Computed values

Formula  Space group  Case  Theory  Percentage of magnetic-ion-derived states at the poorer edge of the DMFT gap E$_{g}$, reported as 0 if E$_{g}$ is zero or set by a wide band [%]  Electronic heat capacity coefficient by DMFT [mJ/(mol K²)]  experiment
HfFeCoH3  C2  double counting: fixed, bands: r2scan, kelvin: 600  r²SCAN+DMFT at 600 K with a fixed double counting  0.00  10.8  -
Zr2Ti2VMn5Ni2  Cm  double counting: fixed, bands: r2scan, kelvin: 600  r²SCAN+DMFT at 600 K with a fixed double counting  0.00  80  -
trigonal Ti$_{2}$In$_{2}$N  P$\bar{3}$m1  double counting: fixed, bands: pbesol, kelvin: 600  PBEsol+DMFT at 600 K with a fixed double counting  0.00  12.0  -
cubic Fe$_{10}$GaB$_{3}$  Fm$\bar{3}$m  -  PBEsol+DMFT at 600 K with a fixed double counting  0.00  305  -
orthorhombic NiSi  Pmmn  double counting: fixed, bands: r2scan, kelvin: 600  r²SCAN+DMFT at 600 K with a fixed double counting  0.00  1.2  NiSi (Pnma): Sommerfeld coefficient 1.73 mJ/(mol K²)
Zr3Co3GaGe2  P-62m  double counting: fixed, bands: pbesol, kelvin: 600  PBEsol+DMFT at 600 K with a fixed double counting  0.00  46.8  -
tetragonal CaCo$_{2}$P$_{2}$  P4/nmm  -  PBEsol+DMFT at 600 K with a fixed double counting  0.00  14.5  -
ScVGe  P4/nmm  double counting: fixed, bands: pbesol, kelvin: 600  PBEsol+DMFT at 600 K with a fixed double counting  0.00  12.9  -
orthorhombic Ta$_{3}$SiC  Cmcm  -  r²SCAN+DMFT at 600 K with a fixed double counting  0.00  5.15  -
cubic La$_{12}$Co$_{6}$Tl  Im$\bar{3}$  -  PBEsol+DMFT at 600 K with a fixed double counting  0.00  46.0  -
FeB4  Pnnm  -  r²SCAN+DMFT at 600 K with a fixed double counting  0.00  4.25  Sommerfeld coefficient 10.2 mJ/(mol K²) (from the specific heat)
orthorhombic Ti$_{2}$VGa  Cmcm  double counting: fixed, bands: pbesol, kelvin: 600  PBEsol+DMFT at 600 K with a fixed double counting  0.00  11.2  -
rhombohedral Sr$_{2}$NiZn  R3m  double counting: fixed, bands: r2scan, kelvin: 600  r²SCAN+DMFT at 600 K with a fixed double counting  0.00  5.68  -
tetragonal Ti$_{2}$Co$_{3}$IrIn$_{2}$  P4/nmm  double counting: fixed, bands: r2scan, kelvin: 600  r²SCAN+DMFT at 600 K with a fixed double counting  0.00  43.2  -
Ni3Ir8  C2/m  -  r²SCAN+DMFT at 600 K with a fixed double counting  0.00  33.7  -
monoclinic GdNi$_{2}$B$_{2}$  C2/c  -  r²SCAN+DMFT at 600 K with a fixed double counting  0.00  5.45  -